Calculated properties

With r2SCAN+D3(BJ), we obtain for Ti2NbIn (Cmmm) a volume per atom of 17.9 Å^3/atom.

With DFT (r2SCAN), we obtain for PuSrO₂Cl (P2₁/m, monoclinic) a volume per atom of 21.7 Å^3/atom.

With DFT (r2SCAN), we obtain for Pd₄La₃Ca (Im-3m, cubic) a volume per atom of 23.9 Å^3/atom.

With DFT (PBEsol), we obtain for RhSn4 (P3121) (+2% biaxial strain in the (11-20) plane) a volume per atom of 23.3 Å^3/atom.

With r2SCAN+rVV10, we obtain for RbCuScBr6 (P1) a volume per atom of 31.4 Å^3/atom.

With r2SCAN+U, we obtain for NpZnF₆ (Fm-3m, cubic) a volume per atom of 18.4 Å^3/atom.

With DFT (r2SCAN), we obtain for In₂CoTi₆ (P-62m, hexagonal) a volume per atom of 17.6 Å^3/atom.

Calculations on ScWN3 (Pmc21) with DFT (PBEsol) yield a volume per atom of 11.7 Å^3/atom.

Calculations on PdNiPt₂Si₂ (P-4m2, tetragonal) with DFT (r2SCAN) yield a volume per atom of 13.6 Å^3/atom.

Calculations on Sr3CaMg8(PO4)8 (P-3) with PBE0 yield a volume per atom of 13.8 Å^3/atom.

With DFT (r2SCAN), we obtain for V₅TiC₃ (C2/m, monoclinic) a volume per atom of 11.3 Å^3/atom.

With DFT (r2SCAN), we obtain for InPd₂Zr₂Sb (I-42d, tetragonal) a volume per atom of 21.4 Å^3/atom.

With N12, we obtain for MnTl₂F₄ (I4/mmm, tetragonal) a volume per atom of 17.3 Å^3/atom.

Calculations on Np₂CsO₇ (Pm, monoclinic) with r2SCAN+U yield a volume per atom of 17.4 Å^3/atom.

Calculations on VWGe2Si2 (C2/m) with r2SCAN+D3(BJ)+SOC yield a volume per atom of 13.6 Å^3/atom.

Calculations on Al₂PdLi (Fm-3m, cubic) with DFT-LDA yield a volume per atom of 13.5 Å^3/atom. As measured, it has a volume of 13.81 Å³/atom (diffraction).

With HISS, we obtain for Cu₂SiTe₃ (Imm2, orthorhombic) a volume per atom of 26.0 Å^3/atom.

Calculations on Al₁₉Cu₆S₃₂ (P-42m, tetragonal) with DFT (r2SCAN) yield a volume per atom of 20.1 Å^3/atom.

Calculations on NaAuF4 (I4/mcm) with DFT (r2SCAN) yield a volume per atom of 13.7 Å^3/atom. As measured, NaAuF4 (I4/mcm) has a volume of 13.90 Å³/atom (diffraction).

Calculations on ordered Hf₀.₇₅Zr₀.₂₅O₂ (I-42m, tetragonal) (-2% (001) biaxial strain) with PET-OMAD-S (machine-learned potential) yield a volume per atom of 10.6 Å^3/atom.

With DFT (r2SCAN), we obtain for YMg₂Si₂ (P4/mmm, tetragonal) a volume per atom of 20.2 Å^3/atom.

Calculations on Cu₃Ta (P4/mmm, tetragonal) with DFT (r2SCAN) yield a volume per atom of 13.2 Å^3/atom.

With DFT (r2SCAN), we obtain for HfRu₂Ge (Fm-3m, cubic) a volume per atom of 15.0 Å^3/atom.

With DFT (r2SCAN), we obtain for Zr₄Pb₃CaO₁₂ (P1, triclinic) a volume per atom of 14.1 Å^3/atom.

With DFT (r2SCAN), we obtain for Cu₂GeTeS₂ (Cc, monoclinic) a volume per atom of 20.9 Å^3/atom.

With PET-OMat-S (machine-learned potential), we obtain for PtTa (Pmma, orthorhombic) a volume per atom of 16.5 Å^3/atom.

Calculations on YLiC (F-43m, cubic) with DFT (r2SCAN) yield a volume per atom of 15.2 Å^3/atom.

Calculations on Lu₂Ba₃Se₆ (I4/mmm, tetragonal) with vdW-DF2 yield a volume per atom of 35.2 Å^3/atom.

Calculations on Ca₅SrO₆ (C2/m, monoclinic) (-1% (001) biaxial strain) with DFT (r2SCAN) yield a volume per atom of 14.1 Å^3/atom.

With DFT (PBEsol), we obtain for LuScCF2 (C2/m) a volume per atom of 12.9 Å^3/atom.

With rVV10, we obtain for In2Sb2TeSe5 (Pm) a volume per atom of 28.5 Å^3/atom.

With MACE-MPA-0 (machine-learned potential), we obtain for LuTe (P-6m2, hexagonal) a volume per atom of 27.7 Å^3/atom. Experiment gives LuTe (Fm-3m) a volume of 26.48 Å³/atom (diffraction).